DFT results

When Mo5 Nb2 Ta1 [No. 139] (-1.5% biaxial strain in the (001) plane) is calculated with rev-vdW-DF2, the V/N is 16.2 Å³ per atom.

We ran r²SCAN on ZrTiSbP [P-3m1] and found that its zirconium 4d density of states at the Fermi energy per eV per zirconium atom is 0.56, its titanium 3d density of states at the Fermi energy per eV per titanium atom is 0.52, its antimony 5s density of states at the Fermi energy per eV per antimony atom is 0.007, its antimony 5p density of states at the Fermi energy per eV per antimony atom is 0.054 and its phosphorus 3p density of states at the Fermi energy per eV per phosphorus atom is 0.025.

When N3 Tm1 W1 [No. 15] is calculated with r²SCAN, the V/N is 14.9 Å³ per atom.

We ran r²SCAN on a (11-20)-oriented La2 Mg6 Y1 surface [No. 191] (3 Mg termination above La2Y) and found that its outward relaxation of surface Mg atoms relative to the slab center is -0.01 Å.

When Be1 Na6 S4 [No. 186] (at 300 K) is calculated with r²SCAN, the 50% quantile of the κL-weighted phonon frequency distribution is 51 1/cm and the 90% quantile of the κL-weighted phonon frequency distribution is 159 1/cm.

When electrons in the conduction band of O2 Sc1 Se1 Y1 [No. 11] is calculated with r²SCAN + SOC, the Seebeck coefficient at 900 K and a carrier concentration of 1e+18 cm⁻³ is -674 μV K⁻¹, the Seebeck coefficient at 900 K and a carrier concentration of 1e+19 cm⁻³ is -476 μV K⁻¹, the Seebeck coefficient at 900 K and a carrier concentration of 1e+20 cm⁻³ is -282 μV K⁻¹ and the Seebeck coefficient at 900 K and a carrier concentration of 1e+21 cm⁻³ is -115 μV K⁻¹.

When Rh5 Ti4 Zn1 [No. 123] is calculated with r²SCAN, the mean Bader atomic volume of titanium is 9.3 Å³, the mean Bader atomic volume of rhodium is 19.1 Å³ and the mean Bader atomic volume of zinc is 11.6 Å³.

When K1 Rb1 S1 Se2 Si1 [No. 12] is calculated with r²SCAN+rVV10, the b-axis hole effective mass is 1.9 m₀, the valence-band hole effective mass at an angle of 8° to the reciprocal axis c* is 3.1 m₀ and the effective hole mass along a direction 8° from the a axis is 13 m₀.

We ran r²SCAN+rVV10 with HSE06 band edges on monolayer MoS2 on a Tl(0001) electrode (remark: this method failed a lab check: a barrier's change between two contacts, against spectra) and found that its ΦBn is 0.219 eV and its ΦBp is 1.86 eV.

When Ge on the Mg site in clinopyroxene MgGeO3 (site 4e at 0 0.09 0.25) is calculated with r²SCAN with HSE06 band edges (remark: further charges may be stable), the emission linewidth at 300 K for hole capture by the 0 charge state is 0.71 eV.

When BaP10 [Cmc21] is calculated with r²SCAN shifted to the HSE06 gap, the long-wavelength refractive index is 2.99, the ion-clamped dielectric constant is 8.94, the real refractive index (589 nm) is 3.59, the Δn (long-wavelength limit) is 0.256, the birefringence Δn at 589 nm is 0.692 and the direct absorption edge (α = 1 μm⁻¹) is 2.05 eV.

We ran PBEsol+SOC on a (100)-oriented Ba1 Fe1 P2 W1 surface [No. 119] (3.8 Å film) and found that its density of states within about 0.2 eV of the Fermi energy is 0.629 states/eV per atom, its largest local spin magnetic moment μ_spin is 1.953 Bohr magnetons and its magnitude of the largest atomic orbital magnetic moment is 0.091 Bohr magnetons.

We ran PET-OMAD-S (machine-learned potential) on YInCu [I4mm] and found that its V/N is 20.4 Å³ per atom.

We ran r²SCAN with HSE06 band edges on Fe on Ca's site in Ba3CaSi2 [Ibam] (remark: further charges may be stable) and found that its number of unpaired electrons per defect of charge +2 is 4.

When Pb3 Yb5 [No. 193] is calculated with r²SCAN, the V/N is 31.2 Å³ per atom. Measurements on it find a volume of 32.61 Å³/atom (diffraction).

We ran HSE06 on Ga2 Mn1 S2 Se2 [No. 1] and found that its computed bandgap energy is 3.00 eV.

When S2 Sc1 Sr1 [No. 74] (C2/m order) is calculated with MVS, the density of states within about 0.4 eV of the Fermi energy is 0.423 states/eV per atom.

When Mg1 Sc2 Y1 [No. 139] is calculated with r²SCAN, the yttrium 4d density of states at the Fermi energy per eV per yttrium atom is 0.73 and the scandium 3d density of states at the Fermi energy per eV per scandium atom is 0.81.

We ran r²SCAN with HSE06 band edges on the Si(001)/TiNiGa interface (remark: this method failed its lab check) and found that its ΦBn is 0.28 eV and its ΦBp is 0.84 eV.

When Br5 Ce4 Re1 [No. 12] is calculated with r²SCAN+U, the Bader partial charge averaged over Ce sites is 1.46 e, the Bader partial charge averaged over Re sites is -2.06 e and the Bader partial charge averaged over Br sites is -0.75 e.

When Cr6AlSn [R-3] is calculated with r²SCAN (remark: The state that began with all its spins parallel has lost its moments, and lies 284 meV per spin above this order in r2SCAN, which is far less than parallel spins do in the model. So its spins don't follow the model, and none of these values can be relied on), the mean-field transition temperature TMF is 2460 K, the Weiss constant θ is -3010 K, the energy span of the magnon dispersion is 418 meV and the spin-wave velocity along the fastest direction is 96 km s⁻¹.

When the Mg self-interstitial in Br4 Li2 Mg1 [No. 65] (in the growth that favours it most) is calculated with r²SCAN with HSE06 band edges (remark: further charges may be stable), the formation energy at the VBM for charge state +2 is -6.40 eV.

We ran r²SCAN with HSE06 band edges on Cl on the O site in O4 Sn2 Ti1 [No. 135] (site 8h at 0.1 0.62 0) and found that its emission linewidth at 300 K for hole capture by the 0 charge state is 0.47 eV.

When ordered CdSe0.5Te0.5 [No. 115] (-0.75% uniaxial strain along [001]) is calculated with r²SCAN, the mean transverse strain ε_trans is 0.302 %.